Ba₅Ag₆ [Cmmm]; r²SCAN; volume 34.9 Å³/atom
Ag₂SnTe₃ [Fdd2]; r2SCAN+rVV10; shear modulus 11.9 GPa; Young's modulus 32.7 GPa; Poisson ratio 0.37; density 6.04 g/cm³; hydrostatic bulk modulus 42.0 GPa; universal anisotropy index 1.1
LaAu8Ga4 [I4/mmm]; r²SCAN; absorption of a small sphere in water (400 to 700 nm) 19 μm²/μm³; absorption of a small sphere in water (700 to 1350 nm) 2.9 μm²/μm³
C₁₀H₁₀N₄O₄S₂ [P2₁/c]; r2SCAN+rVV10; electrons per atom (filled shells, N 2p) 3.9; band centre from the valence band top (filled shells, N 2p) -6.55 eV; electrons per atom (filled shells, S 3p) 3.8; band centre from the valence band top (filled shells, S 3p) -4.25 eV
Y₃Si₆N₁₁ [P4bm], Ni interstitial defect; the study of a defect in HSE06 (with r2SCAN's lattice and size correction); defect's donor level by HSE06, below the conduction-band bottom 0.85 eV; defect's acceptor level by HSE06, above the valence-band top 4.08 eV; defect's deepest level by HSE06, from the nearer band edge 0.98 eV
potassium tetrafluoroferrate(III) [Cmcm]; r2SCAN+U; mean Bader basin volume (K) 19.4 Å³; mean Bader basin volume (Fe) 7.2 Å³; mean Bader basin volume (F) 15.4 Å³
ordered ZnSn₀.₅Ge₀.₅As₂ [I4̄], p-type carriers; HSE06 + spin-orbit coupling; highest power factor over relaxation time (300 K) 7.9 ×10¹⁰ W/(m K² s); highest power factor over relaxation time (600 K) 29 ×10¹⁰ W/(m K² s); highest power factor over relaxation time (900 K) 56 ×10¹⁰ W/(m K² s)
MgVO₃ [Cmcm], Mn incorporated on the vanadium sublattice, 1 in 8; DD-RSH-CAM; calculated widest gap near the Fermi level 4.913 eV; calculated gap between filled and empty levels 4.913 eV; net spin moment of the cell 10 μB; largest spin moment on one atom 3.384 μB
RbCaZnCl₅ [C2/c]; r2SCAN+rVV10; volume 29.1 Å³/atom
HfRu₄Al₃ [Pmmm]; r²SCAN; nearest neighbours (Ru–Al) 2.57 Å; nearest neighbours (Hf–Ru) 2.65 Å
TiPd₂ [Immm]; r²SCAN; formation energy -0.65 eV/atom
C₆H₁₃InO₃ [P1]; r2SCAN+rVV10; electrons per atom (filled shells, In 5s) 0.9; band centre from the valence band top (filled shells, In 5s) -3.99 eV; electrons per atom (filled shells, In 5p) 1.0; band centre from the valence band top (filled shells, In 5p) -3.16 eV; electrons per atom (filled shells, H 1s) 0.7; band centre from the valence band top (filled shells, H 1s) -5.42 eV
monocalcium aluminate [C222₁]; r²SCAN; volume 12.9 Å³/atom; vs experimental value: CaAl2O4 (P21/c): volume = 12.76 Å³/atom (diffraction)
ordered SnS₀.₂Se₀.₆Te₀.₂ [I4mm], +2% uniaxial strain along [001], other dimensions held; GGA-PBEsol; calculated band gap 0.00 eV
CaAgTeI [R-3m]; r2SCAN+D3(BJ); lowest optical phonon at the zone centre (negative if imaginary) 22.88 cm⁻¹
P42/mnm MoO2(001) on I-42m Zr3GeO8(001); r2SCAN+rVV10 with HSE06 band edges (remark: this method failed a lab check: a barrier's change between two metals on one substrate); electron barrier 2.32 eV; hole barrier 3.40 eV
Nb₂WRh [P4/mmm]; r²SCAN (remark: metallic, and in good metals electrons carry most of the heat); bulk over shear modulus 3.19; longitudinal sound speed 5.29 km/s; transverse sound speed 2.49 km/s; mean sound speed 2.80 km/s; Debye temperature 328 K; minimum lattice thermal conductivity 0.88 W/(m K)
C₄H₄Br₄O₄Pb₃ [Pbcn]; r2SCAN+rVV10; electrons per atom (filled shells, Pb 6s) 2.0; band centre from the valence band top (filled shells, Pb 6s) -5.85 eV; electrons per atom (filled shells, Pb 6p) 1.0; band centre from the valence band top (filled shells, Pb 6p) -2.48 eV; electrons per atom (filled shells, H 1s) 0.7; band centre from the valence band top (filled shells, H 1s) -5.07 eV
SrNb₂Cu₂ [I4/mmm]; r2SCAN+SOC; formation energy 0.34 eV/atom
K₄La₃BiS₈ [R3̄m]; r2SCAN+rVV10; volume 28.2 Å³/atom
MgMn₆Sn₆ [P6/mmm]; r²SCAN; elastic constant (C11) 114 GPa; elastic constant (C12) 29.3 GPa; elastic constant (C13) 32.3 GPa; elastic constant (C33) 157 GPa; elastic constant (C44) 39.2 GPa
Eu₂InSbO₇ [Imma]; r²SCAN; quadrupole coupling size (Sb) 154 MHz; highest NQR line (Sb) 45.0 MHz
C₃H₇N₉O [P2₁/c]; r2SCAN+rVV10; volume 9.0 Å³/atom; vs experimental value: volume = 9.92 Å³/atom (298 K, diffraction)
Sr₂BiAs₂ [P4/mbm]; r2SCAN+rVV10; absorption of a small sphere in water (400 to 700 nm) 18 μm²/μm³; absorption of a small sphere in water (700 to 1350 nm) 11 μm²/μm³
K₂Yb₂BiAs [P4mm]; r2SCAN+rVV10; mean Bader charge (K) 0.74 e; mean Bader charge (Yb) 1.24 e; mean Bader charge (Bi) -1.94 e; mean Bader charge (As) -2.02 e
ordered KMg₀.₅Cd₀.₅Sb [P4̄m2]; r²SCAN; lowest optical phonon at the zone centre (negative if imaginary) 59.89 cm⁻¹; mean lattice thermal conductivity at 300 K 2.062 W/(m K); lattice thermal conductivity across the c axis at 300 K 2.594 W/(m K); lattice thermal conductivity along the c axis at 300 K 0.999 W/(m K); mean lattice thermal conductivity at 300 K with a single isotope of each element 2.083 W/(m K)
ZnSiO3 [R3c]; SevenNet-0 (machine-learned potential); shear modulus (Hill average) 118.0 GPa; Young's modulus (Hill average) 299.2 GPa; elastic constant C11 438.5 GPa; elastic constant C12 186.6 GPa; elastic constant C13 100.3 GPa; elastic constant C33 325.9 GPa
NiSc₂Ti₃N₆ [C2/m], double counting: fixed, bands: pbesol, kelvin: 600; PBEsol+DMFT at 600 K with a fixed double counting, paramagnetic; paramagnet's gap by DMFT 0.0 eV; mass enhancement by DMFT 4.67; electronic heat capacity coefficient γ by DMFT, per formula unit 97.5 mJ/(mol K²); paramagnet's largest lasting local moment along one axis by DMFT 0.75 μB; largest instantaneous local moment along one axis by DMFT 1.40 μB
CsAg₂I₃ [Cmcm]; HSE; calculated least direct gap 3.31 eV; calculated band gap with spin-orbit coupling 3.04 eV
Y₁₃Co₂ [P1̄]; r²SCAN; formation energy 0.03 eV/atom
cesium nitrite [P3₁21], Cs vacancy defect, in equilibrium with the phases into which the crystal would decompose; r2SCAN with HSE06 band edges (remark: further charges may be stable); formation energy with Fermi level at valence band top (charge 0) 2.33 eV; formation energy with Fermi level at valence band top (charge -1) 4.27 eV
LuCuO3 [Pbcm], +2.25% shear strain between [010] and [001]; sX-LDA; calculated band gap 2.53 eV